DFT results

When CrPt5 (P-62m) is calculated with DFT-PBEsol (remark: not the ground state; without LO-TO splitting), the highest zone-center phonon is 194 cm⁻¹. We ran DFT-PBEsol on orthorhombic ordered Al0.5In0.25Ga0.25N (Amm2) (remark: without LO-TO splitting) and found that its highest zone-center phonon is 723 cm⁻¹. We ran DFT-r2SCAN on tetragonal PbBe4SSe4 (I-4m2) (remark: without LO-TO splitting) and found that its highest zone-center phonon is 579 cm⁻¹. When BaLaBS4 (C2/m) is calculated with DFT-PBEsol (remark: without LO-TO splitting), the highest zone-center phonon is 859 cm⁻¹. We ran DFT-PBEsol on cubic TiIn7 (Fm-3m) (remark: without LO-TO splitting) and found that its highest zone-center phonon is 142 cm⁻¹. When hexagonal Y5Ge3C (P6_3/mcm) is calculated with DFT-r2SCAN (remark: has imaginary modes; without LO-TO splitting), the highest zone-center phonon is 565 cm⁻¹. When triclinic AgAlCl3Br (P1) is calculated with DFT-r2SCAN (remark: without LO-TO splitting), the highest zone-center phonon is 483 cm⁻¹. We ran DFT-PBEsol on tetragonal HfMn2Zn3 (P4/mmm) (remark: not the ground state; without LO-TO splitting) and found that its highest zone-center phonon is 233 cm⁻¹. When orthorhombic ordered Al1.5Ga0.5CO (Fmm2) (+0.8% strain applied along the [010] axis) is calculated with DFT-r2SCAN (remark: without LO-TO splitting), the highest zone-center phonon is 825 cm⁻¹. When Co4PdNi (Amm2) is calculated with MACE-MPA-0 (machine-learned potential) (remark: without LO-TO splitting), the highest zone-center phonon is 257 cm⁻¹. When rhombohedral ordered In0.75Ga0.25Se (R3m) is calculated with HSE06+D3(BJ) (remark: without LO-TO splitting), the highest zone-center phonon is 272 cm⁻¹. When cubic Sr4GeP4 (P-43n) is calculated with r²SCAN+rVV10 (remark: without LO-TO splitting), the highest zone-center phonon is 349 cm⁻¹. We ran DFT-r2SCAN on cubic AgAlCr4Se8 (F-43m) (remark: without LO-TO splitting) and found that its highest zone-center phonon is 321 cm⁻¹. We ran DFT-r2SCAN on cubic Sr2YSbO6 (Fm-3m) (remark: has imaginary modes; without LO-TO splitting) and found that its highest zone-center phonon is 819 cm⁻¹. When tetragonal K2V3O8 (P4bm) is calculated with r²SCAN+U (remark: without LO-TO splitting), the highest zone-center phonon is 1009 cm⁻¹. When it is measured, the highest zone-centre phonon is 972 cm⁻¹ (fresnoite, single crystal, polarised Raman scattering). When Pd7Sn (Fm-3m) is calculated with DFT-r2SCAN (remark: without LO-TO splitting), the highest zone-center phonon is 219 cm⁻¹. When cubic BaNbO3 is calculated with DFT-r2SCAN (remark: without LO-TO splitting), the highest zone-center phonon is 523 cm⁻¹. When KAu(SO4)2 (C2/c) is calculated with DFT-r2SCAN (remark: without LO-TO splitting), the highest zone-center phonon is 1332 cm⁻¹. We ran DFT-PBEsol on orthorhombic CoCu3 (Cmmm) (remark: without LO-TO splitting) and found that its highest zone-center phonon is 278 cm⁻¹. When monoclinic PSe (C2/m) is calculated with r²SCAN+rVV10 (remark: without LO-TO splitting), the highest zone-center phonon is 464 cm⁻¹. We ran SevenNet-l3i5 (machine-learned potential) on rhombohedral BeHgMg2S4 (R3m) (remark: without LO-TO splitting) and found that its highest zone-center phonon is 574 cm⁻¹. We ran DFT-HSE06 on tetragonal Ba3Lu2O7 (I4/mmm) (remark: without LO-TO splitting) and found that its highest zone-center phonon is 522 cm⁻¹. When In2Al3AsBi4 (R3m) is calculated with PET-MAD-S 1.6 (machine-learned potential) (remark: without LO-TO splitting), the highest zone-center phonon is 346 cm⁻¹. When orthorhombic IrAsTe (Pmn2_1) is calculated with SevenNet-0 (machine-learned potential) (remark: without LO-TO splitting), the highest zone-center phonon is 210 cm⁻¹.